Crystal	Symmetry	Case	Theory	Remark	Result	expt.
Pm-3m YbPd(110) on P21/m Ta2Se3(10-1)	-	-	r²SCAN+rVV10	-	work of separation 1.52 J/m²; shortest distance across 2.78 Å; contact potential -1.30 eV	-
Sr3Pd6PtB2	R-3m, no. 166	-	r2SCAN meta-GGA	-	plasma frequency 2.68 eV; rms Fermi velocity 4.78 ×10⁵ m/s; resistivity times mean free path 34.9 ×10⁻¹⁶ Ω m²; lowest plasma frequency 2.14 eV; highest plasma frequency 3.53 eV; resistivity times mean free path along best axis 22.0 ×10⁻¹⁶ Ω m²	-
Li2TcF7	C2/c, no. 15	-	r2SCAN meta-GGA	-	net moment 0.00 μB per atom	-
wurtzite CdSe	P63mc	-1% biaxial strain in the (11-20) plane	DD-RSH-CAM	-	calculated band gap 1.73 eV	unstrained CdSe (P63mc): band gap = 1.8 eV (0 K)
LuAlO3	Pnma, no. 62	-	r²SCAN with independent particles and HSE06's gap	-	Abbe number 64.8; spread of the onset of absorption between polarisations 0.04 eV; electronic permittivity by independent particles 3.69; limiting solar efficiency of a film 500 nm thick 0.0 %; absorption coefficient at 589 nm 0.00 per μm	-
C8H20AsLiO4	C2/c, no. 15	-	LDA+SOC	-	net moment 0.06 μB per atom	-
Sr2AuGe	P21/m, no. 11	-	r2SCAN meta-GGA	-	nearest neighbours (Au–Ge) 2.73 Å; nearest neighbours (Sr–Au) 3.19 Å	-
In2Al2SbAs3	Cmmm, no. 65	-	DFT (PBEsol)	-	reflectance at 589 nm 61.22 %; refractive index at 589 nm 5.058; refractive index at 193 nm 0.847; extinction coefficient at 193 nm 2.378	-
PdBr2	Pnnm	-	r2SCAN meta-GGA	-	shear modulus 5 GPa; Young's modulus 14 GPa	-
SrW2O6	C2/m	-	r2SCAN meta-GGA	-	reflectance at 589 nm 17.80 %; refractive index at 589 nm 2.417; extinction coefficient at 589 nm 0.294; refractive index at 193 nm 1.716; extinction coefficient at 193 nm 1.058	-
NbMoPt6	P4/mmm, no. 123	(001) biaxial strain, ε = -1.5%	r2SCAN meta-GGA	-	density of states within about 0.2 eV of the Fermi level 0.698 states/eV per atom; spin polarisation near the Fermi level 72.27 %; largest spin moment on one atom 1.864 μB	-
Zr4Al2S	C2/m, no. 12	-	r2SCAN meta-GGA	-	reflectance (450 nm) 47 %; reflectance (550 nm) 49 %; reflectance (633 nm) 51 %; reflectance (650 nm) 51 %	-
ZnMnSiO5	P-1	-	r²SCAN+U	-	elastic constant (C45) 12.5 GPa; elastic constant (C46) -2.5 GPa; elastic constant (C56) 14.9 GPa	-
La2CuZn4Ge3	P-4m2, no. 115	-	r2SCAN meta-GGA	-	interband ε2 (0.5 eV) 47; interband ε2 (0.75 eV) 23; interband ε2 (1 eV) 34; interband ε2 (1.25 eV) 26; interband ε2 (1.5 eV) 25; interband ε2 (2 eV) 24	-
K3CmO3	Imma, no. 74	-	r2SCAN meta-GGA	-	volume 20.8 Å³ per atom	-
Ca2CuRuO6	C2, no. 5	-	r²SCAN shifted to the HSE06 gap	-	refractive index at 589 nm (along b) 2.59; refractive index at 589 nm (at 27° from c) 2.15; refractive index at 589 nm (at 62° from a) 3.11	-
Sc5MgIr4	P4/mmm, no. 123	-	r2SCAN meta-GGA	-	states at the Fermi level per eV per atom of its element (Sc 3d) 0.29; states at the Fermi level per eV per atom of its element (Ir 5d) 0.35	-
Ti2VSn	P4/mmm, no. 123	-	r2SCAN meta-GGA	-	shear modulus 60.8 GPa; Young's modulus 154 GPa; Poisson ratio 0.27; density 6.38 g/cm³; hydrostatic bulk modulus 111 GPa; universal anisotropy index 0.65	-
LaCoB3O7	Cmme, no. 67	-	r²SCAN+U	-	hole mass (along b) 2.2 m_e; hole mass (along c) 3.9 m_e; hole mass (along a) 30 m_e	-
SrTeSe2	Pm	-	r²SCAN+rVV10	-	energy above hull 62 meV/atom; cohesive energy 3.62 eV/atom; density 5.03 g/cm³; formation energy with spin-orbit coupling -1.153 eV/atom	-
Ba2Al4Si3As	P-4m2, no. 115	-	SG4	without LO-TO splitting	top optical phonon 343 cm⁻¹	-
Cd2OS	Cm, no. 8	(0 1 0) facet, 7.7 Å slab	HSE06 hybrid DFT	-	mean distance to the nearest neighbour 2.212 Å; distance between the film's outermost nuclei 6.738 Å; shortest distance between two atoms 2.059 Å	-
SiO2	I41/amd, no. 141	same cell size and shape as GeO2	r2SCAN meta-GGA	without LO-TO splitting	top optical phonon 762 cm⁻¹	unstrained SiO2 (rutile (stishovite), P42/mnm): highest zone-centre phonon = 967 cm⁻¹ (Raman scattering)
AcPa2O6	P-3m1, no. 164	-	HSE06 hybrid DFT	-	calculated gap of one spin 5.45 eV	-